Computed values

formula, space group, system, method, remark, result, measured
α-Na₃PO₄, P4̄2₁c, at 300 kelvin, r²SCAN, -, lattice thermal conductivity within one 100 nm grain (a) 1.0 W/(m K); lattice thermal conductivity within one 100 nm grain (b) 1.0 W/(m K); lattice thermal conductivity within one 100 nm grain (c) 0.96 W/(m K), -
LuBiO₃, Pnma, at 300 kelvin, r²SCAN, -, frequency below which heat is carried (50%) 47 cm-1; frequency below which heat is carried (90%) 145 cm-1, -
C4H4O4, P21/c, -, r²SCAN+rVV10, -, "electrons per atom (filled shells, C 2p) 2.4; band centre from the valence band top (filled shells, C 2p) -4.77 eV; electrons per atom (filled shells, H 1s) 0.5; band centre from the valence band top (filled shells, H 1s) -6.03 eV; electrons per atom (filled shells, O 2p) 4.7; band centre from the valence band top (filled shells, O 2p) -3.30 eV", -
Ir₂PbSn₃Ge₂, P2₁/c, -, r²SCAN, -, volume 21.6 Å³ per atom, -
19H-SiC, -, -, r²SCAN, -, energy above hull 0.0 meV/atom; cohesive energy 6.44 eV/atom; density 3.22 g/cm³, "SiC (phase not stated): cohesive energy 1230 kJ/mol (298 K, enthalpy of atomization at 25 C), density 3.16 g/cm³ (ceramic, 293 K, sintered)"
Li₅Pt₂H₉, I4/mcm, -, r²SCAN, without LO-TO splitting, highest zone-center phonon frequency 2126 cm⁻¹, -
Li3Sr2IrO6, P-1, -, r²SCAN, -, distance to the next valence band of its spin 0.26 eV, -
Cs₄FeRuO₆, P1̄, -, r²SCAN+U, -, largest atomic moment 3.65 μB; magnetisation 0.00 T; lead of parallel spins over the best other order -35 meV per magnetic atom, -
BaCu₂V₂O₈, I4̄2d, -, r²SCAN, -, distance to the next valence band of its spin 0.00 eV, -
NH₄At, Imm2, +1% (001) biaxial strain, PBEsol, -, mean electronic relative permittivity 3.277; long-wavelength refractive index (mean over directions) 1.810, -
Tb/BAs(001), -, -, r²SCAN, -, interface energy -1.53 J/m², -
CaNi₂Ge, P6₃/mmc, -, r²SCAN, "metallic, and in good metals electrons carry most of the heat", bulk over shear modulus 2.02; longitudinal sound speed 4.99 km/s; transverse sound speed 2.72 km/s; mean sound speed 3.04 km/s; Debye temperature 349 K; minimum lattice thermal conductivity 0.86 W/(m K), -
Pd4AgAu, P2/c, -, r²SCAN, -, net spin moment (with spin-orbit coupling) 0.00 μB per formula unit, -
EuMo6S8, R-3, -, r²SCAN, -, states at the Fermi level per eV per atom of its element (Eu 5d) 0.13; states at the Fermi level per eV per atom of its element (Eu 4f) 3.08; states at the Fermi level per eV per atom of its element (Mo 4d) 0.85; states at the Fermi level per eV per atom of its element (S 3p) 0.27, -
AgMg₂AlTe₄, I4̄2m, substitutional F impurity at the Te site (FTe), HSE06, -, transition level above valence band (+1/-1) 1.55 eV; transition level below conduction band (+1/-1) 1.13 eV, -
Zn₂TiO₄, Fd3̄m, -, r²SCAN, -, formation energy -2.32 eV per atom, formation enthalpy -1650 kJ/mol (298 K)
Li₂Si₃O₇, Pbcm, at 600 kelvin, r²SCAN, -, frequency below which heat is carried (50%) 125 cm-1; frequency below which heat is carried (90%) 548 cm-1, -
Ru₂PtCuAl₂, P4/mmm, "(110)-oriented surface, 4.3 Å thin film", HSE06, -, work function 4.58 eV, -
CaBi2O4, C2/c, "Bi vacancy, site 8f at 0.08 0.26 0.99, in the growth that favours it most", r²SCAN with HSE06 band edges, further charges may be stable, formation energy with Fermi level at valence band top (charge +2) 1.92 eV; formation energy with Fermi level at valence band top (charge +1) 2.76 eV; formation energy with Fermi level at valence band top (charge 0) 3.96 eV; formation energy with Fermi level at valence band top (charge -1) 5.30 eV; formation energy with Fermi level at valence band top (charge -2) 6.72 eV; formation energy with Fermi level at valence band top (charge -3) 8.47 eV, -
La₂Ir₄CuGe₃, P4̄m2, -, r²SCAN, -, unscreened plasma energy of free electrons 3.24 eV; least unscreened plasma energy over polarisations 2.03 eV; lowest plasmon 15.15 eV; sunlight absorbed by an opaque piece 46 %; daylight through a 10 nm film 24 %; width of hyperbolic range 0.00 eV, -
Ce₄PAt₅, C2/m, -, r²SCAN+rVV10, -, volume 37.8 Å³ per atom, -
Sr₂NiTeO₆, I4/m, -, HSE06, -, calculated least direct gap 3.80 eV; calculated band gap with spin-orbit coupling 3.80 eV, "Sr2NiTeO6 (C2/m): optical gap 3.97 eV (at room temperature, by diffuse reflectance, on a powder)"
MgCO₃, P321, -, r²SCAN, -, refractive indices for light polarised (across c) 1.685; refractive indices for light polarised (along c) 1.508, "MgCO3 (magnesite, R-3c): refractive index 1.7 (at 589 nm, in the basal plane, pure), refractive index 1.509 (at 589 nm, along c)"
YRh5As2, Immm, -, r²SCAN, -, width of hyperbolic range 0.00 eV; mean interband ε2 from 800 to 2500 nm 38, -
BiMgO₃, R3, -, r²SCAN, -, shear modulus 59 GPa; Young's modulus 152 GPa, -
EuB₄O₇, Pmn2₁, -, r²SCAN, -, highest phonon frequency 1342 cm-1; highest longitudinal phonon frequency at gamma 1342 cm-1; mean phonon frequency 640 cm-1; Debye temperature of the mean phonon frequency 1228 K; widest phonon gap 0 cm-1; zero point energy 119.0 meV/atom, -
CsCrCl₃, C2/c, -, r²SCAN+U+rVV10 shifted to the HSE06 gap, -, refractive index at 589 nm (at 21° from a) 1.75; refractive index at 589 nm (at 4° from b) 1.75; refractive index at 589 nm (at 23° from c) 1.78, -
NbNiCu, P6/mmm, -, r²SCAN, -, mean interband ε2 from 800 to 2500 nm 34, -
LiZr2N3, Cmcm, -, strained cells' stresses (r²SCAN), -, "longitudinal modulus, as AMSET was given it 199 GPa", -
A15 V₃Sb, Pm3̄n, -, LDA, -, volume 14.1 Å³ per atom, volume 14.71 Å³/atom (diffraction)
antiperovskite Sc₃SnC, -, -, r²SCAN, -, mean interband ε2 from 800 to 2500 nm 7.2, -
LaV₂O₆(IO₃), Pbcm, "antisite La on the vanadium sublattice (La_V), 4c (0.47, 0.25, 0)", HSE06, -, transition level above valence band (+2/+1) 1.09 eV; transition level below conduction band (+2/+1) 2.87 eV, -